TiV₂Co₉ (P-3m1) was studied in r²SCAN, where its volume equals 11.1 Å³/atom. Ag₅NO₄Se (P4/nmm) was studied in MACE-MPA-0 (machine-learned potential), where its volume equals 15.4 Å³/atom. Within r2SCAN+rVV10, Ca₂SI₂ (R-3m) is found to have a volume of 32.1 Å³/atom. Ca₄Ag₃AuP₄ (Imm2) was studied in DFT-LDA, where its volume equals 19.5 Å³/atom. W₃Mn (Cmmm) was studied in vdW-DF-cx, where its volume equals 14.8 Å³/atom. Within MS-PBEl, CrRh (P4/mmm) is found to have a volume of 12.5 Å³/atom. Measurements on SiO2 (C2/c) find a volume of 17.22 Å³/atom (diffraction). Within r²SCAN, silica (C2/c) is found to have a volume of 17.9 Å³/atom. Mo₃Co₂Ni (P-6m2) was studied in HSE (remark: doubtful), where its volume equals 13.5 Å³/atom. ScMoNi₆ (Pmm2) was studied in r²SCAN, where its volume equals 12.0 Å³/atom. AgAlCl₃Br (P1) was studied in DFT-LDA, where its volume equals 25.6 Å³/atom. Sn₂Pb₃Se₂Te₃ (R3m) was studied in PET-OMat-S (machine-learned potential), where its volume equals 32.3 Å³/atom. Within r2SCAN+U, AgNi3O2F6 (P-3m1) is found to have a volume of 12.5 Å³/atom.